{"formula": "YAu3", "sg": "P63/mmc", "xc": "r²SCAN", "absorption cross section per unit volume of a small sphere in water from 400 to 700 nm [μm²/μm³]": 29, "absorption cross section per unit volume of a small sphere in water from 700 to 1350 nm [μm²/μm³]": 3.5}
{"formula": "K4Dy3PuS8", "sg": "R-3m", "xc": "r2SCAN+rVV10", "formation energy [eV/atom]": -2.15}
{"formula": "Fm-3m CaF2 (111)/P42/mmc PtS (101) heterointerface", "xc": "r2SCAN+rVV10 with HSE06 band edges", "valence band offset ΔE_v (positive if lower in PtS) [eV]": -4.23, "conduction band offset ΔE_c (positive if lower in PtS) [eV]": 3.70}
{"formula": "TlInS2", "sg": "R3m", "xc": "LDA", "formation energy [eV/atom]": -0.61}
{"formula": "Ba2AgAl4Ge3", "sg": "P-4m2", "xc": "r²SCAN", "electric field gradient V_zz at Ba [×10²¹ V/m²]": -3.28, "Ba quadrupolar asymmetry parameter η_Q": 0.71, "unsigned quadrupole coupling constant (QCC) of Ba [MHz]": 18.7, "maximum barium nuclear quadrupole resonance (NQR) frequency [MHz]": 10.1, "electric field gradient V_zz at Ag [×10²¹ V/m²]": -9.85, "Ag quadrupolar asymmetry parameter η_Q": 0.00}
{"formula": "ZnTa2O6", "sg": "C2/m", "xc": "r²SCAN", "volume per atom [Å³/atom]": 12.2, "measured": "ZnTa2O6 (Pbcn): volume 11.32 Å³/atom (diffraction)"}
{"formula": "Y5Ir2Pd", "sg": "I4/mcm", "case": "193Ir Mössbauer parameters", "xc": "r²SCAN", "Ir IS vs. Ir metal [mm/s]": 2.55}
{"formula": "Ag5CuBr8", "sg": "I-4", "xc": "r2SCAN+U+rVV10", "site-projected magnetic moment of Cu [μB]": 0.32}
{"formula": "LaPdSbO6", "sg": "P312", "case": "hole carriers", "xc": "r2SCAN+SOC", "largest ratio of power factor to scattering time at 300 K [×10¹⁰ W/(m K² s)]": 18, "largest ratio of power factor to scattering time at 600 K [×10¹⁰ W/(m K² s)]": 23, "largest ratio of power factor to scattering time at 900 K [×10¹⁰ W/(m K² s)]": 23}
{"formula": "Y2TiPt3Ga4", "sg": "P-4m2", "xc": "r²SCAN", "imaginary part of the interband dielectric function at 0.5 eV": 54, "imaginary part of the interband dielectric function at 0.75 eV": 37, "imaginary part of the interband dielectric function at 1 eV": 36, "imaginary part of the interband dielectric function at 1.25 eV": 37, "imaginary part of the interband dielectric function at 1.5 eV": 22, "imaginary part of the interband dielectric function at 2 eV": 17}
{"formula": "2H-VTe2", "xc": "r²SCAN", "magnetization M [Bohr magnetons per atom]": 0.33}
{"formula": "Y2W2O7", "sg": "C2/m", "xc": "r2SCAN+U with the gap of HSE06, with independent particles", "imaginary refractive index k of the film at 365 nm": 0.08, "thin-film refractive index (n) at λ = 365 nm": 2.37}
{"formula": "CsGa2P5O16", "sg": "Pc", "xc": "r²SCAN", "stiffness matrix element C44 [GPa]": 36.2, "stiffness matrix element C55 [GPa]": 37.5, "stiffness matrix element C66 [GPa]": 40.1, "stiffness matrix element C15 [GPa]": -3.2, "stiffness matrix element C25 [GPa]": -11.4, "stiffness matrix element C35 [GPa]": -14.8}
{"formula": "AgScSeS", "sg": "R3m", "xc": "r²SCAN", "electric field gradient V_zz at Ag [×10²¹ V/m²]": -8.86, "Ag quadrupolar asymmetry parameter η_Q": 0.00, "electric field gradient V_zz at Sc [×10²¹ V/m²]": 0.51, "Sc quadrupolar asymmetry parameter η_Q": 0.00, "unsigned quadrupole coupling constant (QCC) of Sc [MHz]": 2.70, "maximum scandium nuclear quadrupole resonance (NQR) frequency [MHz]": 0.579}
{"formula": "Zn4SSeTe2", "sg": "Amm2", "xc": "r²SCAN", "remark": "without LO-TO splitting", "ω_max(Γ) [1/cm]": 264}
{"formula": "I4/mmm SnF4(001) on Fm-3m SnF3(100)", "xc": "r2SCAN+rVV10", "work of separation [J m-2]": 0.430, "shortest distance across the interface [Å]": 2.05, "interface dipole [eV]": 0.679}
{"formula": "W2NiIr", "sg": "Pmm2", "xc": "r²SCAN", "reflectivity for light of wavelength 450 nm [%]": 53, "reflectivity for light of wavelength 550 nm [%]": 54, "reflectivity for light of wavelength 633 nm [%]": 54, "reflectivity for light of wavelength 650 nm [%]": 55}
{"formula": "Ruddlesden-Popper K3Zn2F7", "case": "Li_{Zn} defect", "xc": "r2SCAN with HSE06 band edges", "remark": "further charges may be stable", "trap level E_t − E_v (0/−) [eV]": 1.64, "trap depth E_c − E_t (0/−) [eV]": 4.99}
{"formula": "GeS2", "sg": "I-42d", "case": "Ir substituting for Ge, 6.25% Ir", "xc": "GGA-PBEsol", "calculated HOMO-LUMO energy gap ΔE_HL [eV]": 0.000}
{"formula": "LaCrSbO6", "sg": "Cc", "xc": "HSE", "calculated band gap [eV]": 2.80}
{"formula": "CaNbF6", "sg": "C2/m", "case": "(11-1) slab, F termination above CaNbF4, from the bulk band edges", "xc": "HSE", "surface IP [eV]": 5.69}
{"formula": "Rb2MgUTe4", "sg": "P2/m", "xc": "r2SCAN+rVV10", "Drude plasma frequency [eV]": 1.13, "v_F,rms [×10⁵ m/s]": 2.56, "λ × ρ_0 [×10⁻¹⁶ Ω m²]": 126, "minimum plasma energy ħω_p [eV]": 0.14, "largest principal plasma frequency [eV]": 1.88, "product of resistivity and electron mean free path along the most favourable axis [×10⁻¹⁶ Ω m²]": 53.5}
{"formula": "BaBiF6", "sg": "R-3m", "xc": "HSE", "calculated minimum direct band gap [eV]": 1.59, "calculated electronic band gap E_g with SOC included [eV]": 1.25}
{"formula": "P63/mmc Nb2AlC(0001) on R-3m HgIn(10-14)", "xc": "r2SCAN+rVV10", "work of separation [J m-2]": 3.00, "shortest distance across the interface [Å]": 2.87, "Φ(Nb2AlC) − Φ(HgIn) [eV]": 0.63}
{"formula": "Cs3Sr2CeSe6", "sg": "C2/m", "xc": "HSE", "calculated band gap in one spin channel [eV]": 2.34}
{"formula": "InGa2AlS6", "sg": "C2/c", "case": "hole carriers", "xc": "HSE06+SOC", "largest ratio of power factor to scattering time at 300 K [×10¹⁰ W/(m K² s)]": 23, "largest ratio of power factor to scattering time at 600 K [×10¹⁰ W/(m K² s)]": 31, "largest ratio of power factor to scattering time at 900 K [×10¹⁰ W/(m K² s)]": 33}
{"formula": "UCm2N4", "sg": "Pbam", "xc": "r²SCAN", "electron effective mass for density of states calculations [m₀]": 6.1, "conduction band effective density of states N_c at 300 K [cm⁻³]": 3.8e+20, "energy offset of the next same-spin conduction band [eV]": 0.00, "hole effective mass [m₀]": 1.6, "density-of-states mass m_d* for holes [m₀]": 2.0, "valence band effective density of states N_v at 300 K [cm⁻³]": 7.4e+19}
{"formula": "CuCoTeO6", "sg": "Pc", "xc": "r2SCAN+U", "elastic shear modulus [GPa]": 109, "modulus of elasticity [GPa]": 276, "negative ratio of transverse to axial strain": 0.27, "density ρ [g/cm^3]": 6.40, "bulk modulus [GPa]": 197, "elastic anisotropy index Aᵁ": 1.8}
{"formula": "KSmS2", "sg": "R-3m", "case": "(0001) slab, half a plane of K termination above S", "xc": "r2SCAN+rVV10", "surface formation energy [J m-2]": 0.66}
{"formula": "P-4m2 AlInAs2(100) [zincblende (110)] on I-42d ZnSnAs2(110)", "xc": "r2SCAN+rVV10 with HSE06 band edges", "remark": "not checked against measurements", "valence band offset ΔE_v (positive if lower in ZnSnAs2) [eV]": -0.30, "conduction band offset ΔE_c (positive if lower in ZnSnAs2) [eV]": 0.45}
{"formula": "gamma-eucryptite (LiAlSiO4)", "sg": "Pc", "xc": "r²SCAN", "calculated minimum direct band gap [eV]": 5.96}
{"formula": "Sr3Hf4Zn10", "sg": "P-6m2", "xc": "r2SCAN+rVV10", "volume per atom [Å³/atom]": 22.4}